Computed values

Q: What does r2SCAN give for cubic Pd2CuSe4 (Fd-3m)?
A: The E_form is -0.30 eV atom⁻¹.

Task: estimate the r2SCAN result for cubic Ru2VTa (Fm-3m).
Answer: E_form -0.35 eV atom⁻¹

Task: estimate the r²SCAN+rVV10 result for Ba2CaCl6 (Immm).
Answer: E_form -2.91 eV atom⁻¹

Q: What does r2SCAN give for monoclinic LiK2BS3 (C2)?
A: The E_form is -1.23 eV atom⁻¹.

Q: What does r2SCAN give for Y3Zr2N4 (P-3m1)?
A: The E_form is -1.73 eV atom⁻¹.

Task: estimate the r2SCAN result for orthorhombic Mg2CaBa8 (Immm).
Answer: E_form 0.03 eV atom⁻¹

Task: estimate the vdW-DF2 result for monoclinic Bi3CuO6 (P2/m) (remark: doubtful: it includes the strain energy of another functional's geometry).
Answer: E_form -1.04 eV atom⁻¹

Q: What does HSE06 give for tetragonal InPt6Ge (I-42m)?
A: The E_form is -0.47 eV atom⁻¹.

Q: What does r2SCAN give for trigonal Nb4Sr5O15 (P-3c1)?
A: The E_form is -3.21 eV atom⁻¹.

Task: estimate the r2SCAN result for B2 rhodium aluminide (Pm-3m).
Answer: E_form -1.17 eV atom⁻¹
In the lab, it shows a formation enthalpy of -212.7 kJ/mol (powder, direct synthesis calorimetry).

Task: estimate the r2SCAN result for hexagonal Cd2Pd3Na3 (P-62m).
Answer: E_form -0.26 eV atom⁻¹

Task: estimate the r2SCAN result for Sc4InSnN (Cmcm).
Answer: E_form -1.07 eV atom⁻¹

Q: What does r²SCAN+rVV10 give for monoclinic IrBrF2 (C2/m)?
A: The E_form is -1.10 eV atom⁻¹.

Q: What does PBEsol give for orthorhombic ordered Nb0.5Ta0.5W0.5Mo0.5 (Cmm2)?
A: The E_form is -0.08 eV atom⁻¹.

Q: What does r2SCAN give for monoclinic CuNaKP2O7 (P21/c)?
A: The E_form is -2.19 eV atom⁻¹.

Task: estimate the r2SCAN result for Co4AgGa5 (P4/mmm).
Answer: E_form -0.12 eV atom⁻¹